DFT results

YMgPd6 (space group P4/mmm), at the lattice parameters of CaMgPd6; GGA-PBEsol; density of states within about 0.2 eV of the Fermi energy: 0.923 states/eV per atom
YTaIr2Sb2 (space group Pmn21); vdW-DF-C09 (remark: doubtful: it includes the strain energy of another functional's geometry); formation energy per atom: -0.65 eV atom⁻¹
BaPdAuGe2 (space group P4/nmm); r²SCAN; Ge 4s PDOS per atom integrated over occupied states: 1.6; mean energy of the filled germanium 4s states measured from the Fermi level: -8.33 eV; Ge 4p PDOS per atom integrated over occupied states: 3.1; mean energy of the filled germanium 4p states measured from the Fermi level: -2.75 eV
Na5Bi(P2O7)2 (space group P-1); r2SCAN shifted to the HSE06 gap; refractive index at 589 nm for light polarized at 19° to b: 1.65; refractive index at 589 nm for light polarized at 39° to a: 1.67; principal refractive index at 589 nm (axis nearly normal to the ab plane): 1.68
NiPt3 (space group I4/mmm); HSE; theoretical E_gap: 0.00 eV
Th3Bi4 (space group I-43d); r2SCAN+rVV10; energy separation between the two highest valence bands: 0.00 eV
anti-CdCl2-type Cs2O; HSE; theoretical direct gap Eg^dir: 2.54 eV [observed: smallest direct gap 2.2 eV (powder, 4.2 K, optical absorption)]
Ag2AlSn (space group P4/mmm); r²SCAN; DOS at EF with SOC: 0.31 per eV per atom
Ba4TiP4 (space group P-43n); r2SCAN+rVV10; hull distance: 0.0 meV per atom; cohesive energy of the solid: 4.43 eV atom⁻¹; ρ: 4.19 g/cm3
ZrTiF6 (space group R-3m); r2SCAN+U; Ti quadrupolar coupling magnitude: 32.6 MHz; highest zero-field quadrupole resonance frequency of the Ti nuclei: 6.97 MHz; principal component of the electric field gradient at the fluorine site: 5.72 ×10²¹ V/m²; ηQ(F): 0.12
Li3AlGeO5 (space group Pna21); r²SCAN; shear modulus μ: 51.8 GPa; Young's modulus: 129 GPa; Poisson's ratio: 0.25; ρ: 3.22 g/cm3; hydrostatic bulk modulus: 85.2 GPa; universal elastic anisotropy (AU): 0.05
beta-HfNI, 600 K; r2SCAN+rVV10; median phonon group velocity (heat-carrying modes, minimum-κ direction): 1.2 km s⁻¹; τ_median of heat carriers along the axis of smallest κ: 48 ps
Mn3Cr3Se8 (space group R-3m); r2SCAN+SOC; magneto-crystalline anisotropy energy density K_MCA: 0.40 MJ/m³; magneto-crystalline anisotropy energy E_MCA: 0.13 meV per magnetic atom; μ₀H_a: 1.1 T; magnetic hardness parameter √(K/(μ₀M_s²)): 0.81; upper limit of the energy product: 153 kJ/m³; magnetic polarization J (spin only): 0.88 T
Zn3Sb2P4 (space group R-3m); r2SCAN+rVV10; ρ: 4.48 g/cm3; decomposition energy (negative if stable): 207 meV per atom; cohesive energy of the solid: 2.78 eV atom⁻¹; DOS at the Fermi level: 0.22 per eV per atom
Cu4AlS4 (space group I-42m); r²SCAN; formation energy per atom: -0.47 eV atom⁻¹
Mn2CoNi9 (space group P-3m1); HSE; magnetization M: 1.36 μB per atom
rosiaite-type SrSb2O6; GGA-PBEsol; mean atomic volume: 14.6 Å3/atom [observed: volume 14.35 Å³/atom (294 K, diffraction)]
Cd2ZnSe2S (space group Cmc21), sulfur vacancy defect; r2SCAN+rVV10 with HSE06 band edges (remark: further charges may be stable); (2+/0) defect level above the top of the valence band: 0.82 eV; (2+/0) defect level below the bottom of the conduction band: 1.20 eV
ZnIn6Sn2 (space group C2/m); HSE; theoretical E_gap: 0.00 eV
Ni2AuAl2 (space group P4/mbm); r²SCAN; incompressibility: 167 GPa
NiPtBi2 (space group P-3m1); r²SCAN; formation energy per atom: -0.13 eV atom⁻¹
TiV3(PO4)6 (space group R3); r2SCAN+U; magnetization M: 0.03 μB per atom
SrIn2P2 (space group R-3m); HSE06+SOC; Seebeck coefficient Sa of the undoped material at 600 K: -572 μV K⁻¹; Seebeck coefficient Sa of the undoped material at 900 K: -430 μV K⁻¹; intrinsic c-axis thermopower at 600 K: 179 μV K⁻¹; intrinsic c-axis thermopower at 900 K: 262 μV K⁻¹
RbNaUCl6 (space group P-31c); r2SCAN+U; hull distance: 0.0 meV per atom; ρ: 2.99 g/cm3